Formula & Space group & System & Method & Remark & Result & lab value \\
\hline
rhombohedral FrRb3Au4 & R-3m & - & DFT-r2SCAN & - & energy above the convex hull 28 meV atom⁻¹; ρ 7.28 g/cm3; formation energy per atom including spin-orbit coupling -0.239 eV per atom & - \\
P-4m2 InGaAs2(112) [zincblende (110)] on Imma NiFe2O4(100) [spinel (110)] & - & - & r2SCAN+rVV10 & - & ideal work of separation (W_sep) 1.44 J/m^2; smallest cross-interface atomic separation 1.91 angstrom; interface dipole potential -0.38 eV & - \\
Ruddlesden-Popper Ba2ZrO4 & I4/mmm & aluminum-for-zirconium substitution & r2SCAN with HSE06 band edges & further charges may be stable & zero-phonon line for electron capture in charge state 0 3.50 eV; relaxation energy for electron capture in charge state 0 0.97 eV; mean phonon energy ħω for electron capture at q = 0 50 meV; lower limit of the Huang-Rhys parameter for electron capture at q = 0 19.4; classical activation energy for non-radiative electron capture by a centre of charge 0 1.64 eV; free-to-bound emission peak (radiative electron capture, initial q = 0) 2.53 eV & - \\
alpha-sodium disulfide & - & - & DFT-r2SCAN & without LO-TO splitting & top zone-centre optical mode 480 cm^-1 & Na2S2 (P63/mmc): highest zone-centre phonon 450 cm⁻¹ (powder, Raman) \\
orthorhombic Ti2LiSn & Cmmm & - & SG4 & - & mean density of states in a window of roughly ±0.4 eV centred on E_F 1.080 states/eV per atom & - \\
orthorhombic Sr2ZnO3 & Pnma & - & DFT-r2SCAN & - & maximum phonon wavenumber 551 cm^-1; maximum ω_LO(Γ) 551 cm^-1; average phonon frequency 258 cm^-1; first-moment Debye temperature 494 K; largest gap in the phonon spectrum 7 cm^-1; vibrational energy at 0 K 47.9 meV atom⁻¹ & - \\
BaAl2S4 & I422 & - & r2SCAN+rVV10 & - & G-modulus 23.2 GPa; Young's modulus of elasticity 58.1 GPa; Poisson's ratio ν 0.25; ρ 3.01 g/cm3; hydrostatic bulk modulus 37.6 GPa; universal anisotropy index A^U 0.56 & - \\
rhombohedral LuAlH6 & R-3m & - & DFT-r2SCAN & - & enthalpy of formation -0.31 eV per atom & - \\
rhombohedral Sc5SeS4 & R-3m & - & DFT-r2SCAN & - & Sc 3d contribution to N(E_F) in states per eV per Sc atom 1.01; Se 4p contribution to N(E_F) in states per eV per Se atom 0.077; S 3p contribution to N(E_F) in states per eV per S atom 0.071 & - \\
tetragonal BaYIn2 & P4/mmm & - & DFT-r2SCAN & metallic, and in good metals electrons carry most of the heat & Pugh's ratio B/G 2.16; longitudinal speed of sound 3.28 km/s; v_t 1.76 km/s; mean sound velocity v_m 1.96 km/s; Debye characteristic temperature 184 K; theoretical minimum κ_L 0.38 W m⁻¹ K⁻¹ & - \\
trigonal Na2PtC2 & P-3m1 & at T = 300 K & DFT-r2SCAN & - & κ_L 9.0 W m⁻¹ K⁻¹; monoisotopic lattice thermal conductivity 9.0 W m⁻¹ K⁻¹; lattice thermal conductivity κ_L for 100 nm grains 6.6 W m⁻¹ K⁻¹; lattice thermal diffusivity 4.8 mm²/s; isochoric heat capacity per unit volume 1.86 MJ/(m³ K); heat-capacity-weighted anharmonic phonon linewidth as a percentage of frequency 3.0 & - \\
monoclinic Y5ScN6 & C2/m & zirconium-for-scandium substitution, under the most favorable growth conditions for the defect & r2SCAN with HSE06 band edges & further charges may be stable; Its formation energy is below zero at every Fermi level, so either the crystal takes up this defect in bulk, or a competing phase that would limit it isn't listed & charge-state +1 formation energy (E_F at the VB maximum) -1.75 eV; charge-state 0 formation energy (E_F at the VB maximum) -0.69 eV & - \\
monoclinic AgZnF5 & C2/c & - & DFT-r2SCAN & - & magnetic moment 0.00 μB/atom & - \\
LaIr2As2 & P4/nmm & (112) surface & r2SCAN+rVV10 & - & WF 4.11 eV & - \\
NpH3 & Cmc21 & - & DFT-HSE06 & - & theoretical band gap E_g 1.30 eV & - \\
cubic BaLaMgSbO6 & F-43m & electrons as charge carriers & r2SCAN+SOC & The electrons are so heavy that they may hop rather than move in bands, which the calculation assumes & peak thermoelectric power factor per relaxation time at 300 K 3.2 ×10¹⁰ W/(m K² s); peak thermoelectric power factor per relaxation time at 600 K 2.2 ×10¹⁰ W/(m K² s); peak thermoelectric power factor per relaxation time at 900 K 1.8 ×10¹⁰ W/(m K² s) & - \\
hexagonal PtTi3N2 & P6_3/mmc & - & DFT-r2SCAN & - & real part of the dielectric constant at a wavelength of 633 nm -6.1; ε″(633 nm) 18 & - \\
orthorhombic MgCd2ZnO4 & Imma & lithium-for-magnesium substitution & r2SCAN with HSE06 band edges & - & acceptor ionization energy (0/−) 0.03 eV; E_CBM - E(0/−) 1.89 eV & - \\
rhombohedral AlGeTe & R-3m & - & vdW-DF-cx & - & atomic volume 27.9 Å3/atom & - \\
tetragonal Rb4TlSbCl12 & P4/mmm & - & r2SCAN+rVV10 & - & energy above the convex hull 0.0 meV atom⁻¹; cohesion energy 2.97 eV per atom; ρ 3.55 g/cm3; formation energy per atom including spin-orbit coupling -1.623 eV per atom & - \\
SrMg5Br12 & C2/m & - & r2SCAN+rVV10 & - & electric field gradient (EFG) V_zz at strontium nuclei 1.91 ×10²¹ V/m²; strontium electric field gradient (EFG) asymmetry parameter 0.01; absolute value of the nuclear quadrupole coupling constant of strontium 14.1 MHz; Sr NQR frequency ν_NQR (highest line) 2.35 MHz & - \\
monoclinic In2UBr2Cl4 & C2/m & - & r2SCAN+U & - & Br 4p PDOS per atom integrated over occupied states 5.3; centre of gravity of the occupied Br 4p states with respect to the top of the valence band -1.78 eV; Cl 3p PDOS per atom integrated over occupied states 5.3; centre of gravity of the occupied Cl 3p states with respect to the top of the valence band -2.68 eV & - \\
rock salt ytterbium telluride & - & - & r2SCAN+rVV10 & - & plasma frequency 1.24 eV; root-mean-square Fermi velocity 2.17 ×10⁵ m/s; ρλ 92.8 ×10⁻¹⁶ Ω m² & - \\
monoclinic Fr2ZrW3O12 & C2 & aluminum-for-zirconium substitution, under the most favorable growth conditions for the defect & r2SCAN with HSE06 band edges & further charges may be stable & charge-state +2 formation energy (E_F at the VB maximum) -1.02 eV; charge-state 0 formation energy (E_F at the VB maximum) 2.02 eV; charge-state -1 formation energy (E_F at the VB maximum) 3.06 eV & - \\
Y8RuCu2 & C2/m & - & DFT-r2SCAN & - & relative change in magnetic moment per unit volumetric strain, (dM/M)/(dV/V) 0.54; hydrostatic bulk modulus 57.1 GPa & - \\
monoclinic Na2NpSnS4 & P2/m & - & DFT-r2SCAN & - & separation of the two highest valence bands in the VBM spin channel 0.28 eV & - \\
orthorhombic Ag2GeS3 & Cmc2_1 & - & DFT-r2SCAN & - & Fröhlich α (electrons) 0.408; e⁻ polaron binding energy 12 meV; polaron-renormalized electron effective mass 0.19 m₀; Fröhlich electron-phonon coupling parameter for holes 0.940; binding energy E_pol of a hole polaron 28 meV; polaronic hole mass 1.1 m₀ & - \\
Cr3AlC2 MAX phase & - & - & DFT-PBEsol & - & G-modulus 126 GPa; Young's modulus of elasticity 316 GPa & - \\
orthorhombic iridium(III) sulfide & Pbcn & arsenic-for-sulfur substitution, Wyckoff 8d, x = 0.15, y = 0.11, z = 0.39 & r2SCAN with HSE06 band edges & - & acceptor ionization energy (0/−) 0.04 eV; E_CBM - E(0/−) 1.74 eV & - \\
monoclinic InAl3N4 & Pm & constrained to the GaAl3N4 lattice & DFT-r2SCAN & - & average nearest-neighbor distance ⟨d_NN⟩ 1.859 angstrom; average nearest-neighbor distance at the 4-coordinate In site 2.058 angstrom & - \\
ABW-type RbAlSiO4 & - & manganese-for-aluminum substitution & DFT-HSE06 & - & E(2+/+) - E_VBM 0.23 eV; E_CBM - E(2+/+) 6.02 eV; E(+/0) - E_VBM 1.25 eV; donor ionization energy (+/0) 5.00 eV; acceptor ionization energy (0/−) 3.30 eV; E_CBM - E(0/−) 2.95 eV & - \\
amorphous Zr2Al2O7 & - & C on Al's site, mean over sites & DFT-HSE06 & this method missed its lab check; a learned potential made the glass; only 1 of 6 sites gave a value & vertical (Franck–Condon) 0 → -1 transition level above the VBM 5.35 eV; 0 → -1 charge transition level below the conduction band bottom, atoms fixed in the relaxed structure of charge state 0 -0.18 eV & - \\